Calculated properties

Compound & Symmetry & Case & Functional & Result & experimental value \\
\hline
orthorhombic neptunium(III) iodide (NpI3) & Cmcm, No. 63 & two-dimensional (2D) nanosheet, N = 2 layers & r2SCAN+D3(BJ) & surface electron affinity 4.14 eV & - \\
monoclinic Zn2BO4H & P21, No. 4 & - & HSE & electronic permittivity 2.59; refractive index 1.61; birefringence 0.108; reflectance below the gap 0.054; electronic polarisability 7.76 Å³ per formula unit & - \\
trigonal distrontium nitride (Sr2N) & P-3m1, No. 164 & - & r2SCAN+rVV10 & interband ε2 (3 eV) 5.6; interband ε2 (5 eV) 2.0 & - \\
tetragonal Sc2Cu2Sr3O5S2 & I4/mmm, No. 139 & - & r2SCANh & volume 15.3 Å³/atom & volume 15.42 Å³/atom (diffraction) \\